Ag3CuF6 (P21/c) by r²SCAN and HSE06 → static dielectric constant 10.2
Sr2MgAu4Al3 (P-4m2) by PBEsol+SOC → superconducting Tc (mu* = 0.10) 1.7 K, superconducting Tc (mu* = 0.16) 0.73 K
BaLaSn2 (Cmcm) by r2SCAN meta-GGA → density of states at the Fermi level with spin-orbit coupling 0.48 per eV per atom
PdCuSc2 (Fm-3m) by sX-LDA → electronic density of states near the Fermi level (within about 0.2 eV) 0.646 states/eV per atom, mean Fermi speed 5.628 10⁵ m/s
AuSiP (R3m), at a temperature of 600 K by r2SCAN meta-GGA → median mean free path of heat carriers 19 nm, v_median of heat-carrying phonons 3.6 km s⁻¹, median heat-carrier lifetime 5.8 ps
La2Ru2Si2B (C2/m) by r2SCAN meta-GGA → electron occupation of the 3p subshell per silicon atom 2.7, centroid of the occupied Si 3p PDOS (E_F = 0) -2.88 eV, electron occupation of the 2p subshell per boron atom 2.2, centroid of the occupied B 2p PDOS (E_F = 0) -2.82 eV
La2CuGe6 (Amm2), (100) surface, outermost layer CuGe4, subsurface La2Ge2 and, on the other side, outermost layer La2Ge2, subsurface CuGe4 by r2SCAN meta-GGA → average surface formation energy 1.05 J m⁻², mean direction-averaged surface stress (tensile positive) 0.4 N/m
BaAg2GaO4 (I222) by r2SCAN meta-GGA → formation energy per atom -1.47 eV atom⁻¹
Th2AsBr2 (P-3m1) by r²SCAN+rVV10 → atomic volume 30.3 Å3/atom
Cs4SiGeS6 (Cm) by DFT-LDA → atomic volume 30.7 Å3/atom
InAsO3 (R3m) by r2SCAN meta-GGA → maximum polar LO phonon wavenumber 759 cm⁻¹
HgP (Pa-3) by r2SCAN meta-GGA → bulk modulus B 62 GPa
rock-salt TiN (Fm-3m) by r2SCAN meta-GGA → bulk modulus B 298 GPa [observed: bulk modulus = 318 GPa (rock-salt)]
a-Ta0.7Si0.3O2.01N0.22 in contact with GaN by r2SCAN meta-GGA (remark: a learned potential made the glass) → volumetric mass density of the gate dielectric 5.578 g/cm3, ε_∞ of the gate dielectric 3.478
La2Mn2O3Se2 (I4/mmm), (103) surface, outermost layer MnO, subsurface Se, from the bulk band edges by r2SCAN meta-GGA → surface electron affinity χ 2.61 eV
MnICl (P21/c) by r²SCAN+U+rVV10 → atomic volume 29.4 Å3/atom
ScZr2Ni3Al3 (Amm2) by r2SCAN meta-GGA → elastic stiffness C11 161 GPa, elastic stiffness C12 125 GPa, elastic stiffness C13 124 GPa, elastic stiffness C22 218 GPa, elastic stiffness C23 71.5 GPa, elastic stiffness C33 219 GPa
TiAl3-type VPd3 by r2SCAN meta-GGA → average Bader volume of V 10.1 Å³, average Bader volume of Pd 16.0 Å³
Fe3(BO3)F3 (P63/m) by r²SCAN+U → n-type DOS effective mass 0.53 m₀, conduction band effective density of states N_c at 300 K 9.8e+18 cm⁻³, energy separation to the next conduction band of the same spin 0.38 eV, hole effective mass m_p* 35 m₀, density-of-states mass m_d* for holes 42 m₀, effective density of states in the valence band at 300 K 6.8e+21 cm⁻³
NaBaP3O9 (P212121), N_O defect, Wyckoff position 4a (0.08, 0.4, 0.78) by r²SCAN with HSE06 band edges → unpaired electron number in the q = 0 state 1, unpaired electron number in the q = -1 state 0.00
thorium nitride bromide (ThNBr) (P4/nmm) by r2SCAN meta-GGA → net magnetic moment μ 0.00 Bohr magnetons per atom
Y6NiSe3S2 (C2/m) by r2SCAN meta-GGA → small-sphere absorption in water over the 400–700 nm range 20 μm²/μm³, small-sphere absorption in water over the 700–1350 nm range 12 μm²/μm³
yttrium zirconate (Y2Zr2O7) (Ama2) by r2SCAN meta-GGA → ε_elec from r2SCAN 4.37
MgNb2O4 (Pnnm) by r2SCAN meta-GGA → volumetric mass density 5.83 g/cm3, decomposition energy (negative if stable) -10 meV per atom, E_coh 6.46 eV atom⁻¹
Ba2ZnO3 (P-3m1) by vdW-DF-C09 (remark: without LO-TO splitting) → maximum zone-center phonon frequency (no LO-TO splitting) 431 cm⁻¹
double perovskite barium magnesium tungstate (Fm-3m), V_O defect by r²SCAN with HSE06 band edges (remark: further charges may be stable) → zero-phonon line for hole capture in charge state +1 3.18 eV, lattice relaxation energy for hole capture by the +1 charge state 0.96 eV, avg. phonon energy (h⁺ capture at q = +1) 58 meV, HR factor S, lower limit (h⁺ capture, charge state +1) 16.6, classical barrier for nonradiative hole capture in charge state +1 1.30 eV, photoluminescence peak energy for radiative recombination of a valence-band hole with the defect in charge state +1 2.23 eV
BiGaIr2S6 (P21/m), F_S defect, crystallographic site 2e, x/a = 0.05, y/b = 0.25, z/c = 0.8 by HSE06 hybrid DFT → charge-state transition level (-1/+1) referenced to the VBM 0.86 eV, charge-state transition level (-1/+1) under the CBM 0.79 eV
Ca4PtGa (C2/c) by r2SCAN meta-GGA → mean Bader charge on calcium atoms 1.24 e, mean Bader charge on platinum atoms -2.24 e, mean Bader charge on gallium atoms -2.70 e
Li5NiOF5 (P4/mmm) by r²SCAN+U → first-neighbor distance r(Li–F) 1.97 Å, first-neighbor distance r(Ni–O) 2.02 Å
ordered In0.6Al0.4P (I-4m2), (001) biaxial strain, ε = -1% by rev-vdW-DF2 → theoretical smallest valence-to-conduction band gap at the same k-point 1.213 eV [observed: In0.6Al0.4P (alloy, P63mc): band gap = 2.23 eV (nanostructure, 300 K, photoluminescence)]
Sr2Pt3Zn (P63/mmc) by r2SCAN meta-GGA (remark: metallic, and in good metals electrons carry most of the heat) → Pugh's ratio B/G 2.61, v_l 3.72 km s⁻¹, speed of sound (transverse waves) 1.87 km s⁻¹, average sound speed v_avg 2.10 km s⁻¹, Θ_D 231 K, minimum lattice thermal conductivity 0.56 W/m·K
I4/mmm In(001)/I4/m Nb5Te4(110) by r²SCAN+rVV10 → work of separation 0.680 J m⁻², closest atomic contact across the interface 2.94 Å, Φ(In) − Φ(Nb5Te4) 0.0173 eV